DFT results

CsNaH2 [P4/nmm] was studied in r2SCAN, where its mean atomic volume equals 23 Å³/atom.
WRuIr2Pt [Cm] was studied in r2SCAN, where its mean atomic volume equals 14 Å³/atom.
CrGaS₃ [C2/c] was studied in r2SCAN, where its mean atomic volume equals 19 Å³/atom.
Within vdW-DF-cx, rock-salt CaTe [Fm-3m] is found to have a mean atomic volume of 32 Å³/atom. Experiment gives it a volume of 31.93 Å³/atom (diffraction).
Within r²SCAN+rVV10, AgBaSnTe₃ [P2₁/m] is found to have a mean atomic volume of 33 Å³/atom.
Within MS0, Ge₄Ni₂TiZr [P4mm] (5 GPa) is found to have a mean atomic volume of 15 Å³/atom.
K2Li2NpTe4 [C2/m] was studied in r²SCAN+rVV10, where its mean atomic volume equals 32 Å³/atom.
Gd₆MnPo₂ [P6̄2m] was studied in r2SCAN, where its mean atomic volume equals 30 Å³/atom.
Within r2SCAN, CsCl-type MoTa is found to have a mean atomic volume of 17 Å³/atom.
Au₄C₆Ta₃Ti₆ [R3̄m] was studied in r2SCAN, where its mean atomic volume equals 13 Å³/atom.
Within r2SCAN, Cu₂GaZr [Fm3̄m] is found to have a mean atomic volume of 15 Å³/atom.
Ba₃IrNaO₉Ru [P6₃mc] was studied in r2SCAN, where its mean atomic volume equals 14 Å³/atom.
Within PBEsol, CoPdSi2 [Pmc21] is found to have a mean atomic volume of 13 Å³/atom.
Within r2SCAN, AlGePt₂ [P2₁/c] is found to have a mean atomic volume of 16 Å³/atom.
Ag₂Al₂SSeTe₂ [C2] was studied in HSE06, where its mean atomic volume equals 27 Å³/atom.
Within rev-vdW-DF2, GeSb₂Te₄ [R3m] (ε_biax = +1% in the (0001) plane) is found to have a mean atomic volume of 32 Å³/atom.
CFe₂Ge₂LaSc [Cm] was studied in r2SCAN, where its mean atomic volume equals 17 Å³/atom.
Within r2SCAN, AlCa₃ [Pnma] is found to have a mean atomic volume of 35 Å³/atom.
Within r2SCAN, Pb2SeTe [P3m1] is found to have a mean atomic volume of 40 Å³/atom.
A random alloy of VₓTa₁₋ₓB₂ (x = 0.25) [P6/mmm] was studied in r2SCAN, where its mean atomic volume equals 9 Å³/atom.
CsLi₃Te₂ [C2/m] was studied in r2SCAN, where its mean atomic volume equals 31 Å³/atom.
Within PBEsol, Cd₂PbRb₂Se₄ [C2/m] (2 GPa) is found to have a mean atomic volume of 28 Å³/atom.
Ag₂Pd₅Sb [I4/mmm] was studied in PBEsol, where its mean atomic volume equals 16 Å³/atom.
Au₃Ti [Pmmn] was studied in vdW-DF-cx, where its mean atomic volume equals 17 Å³/atom.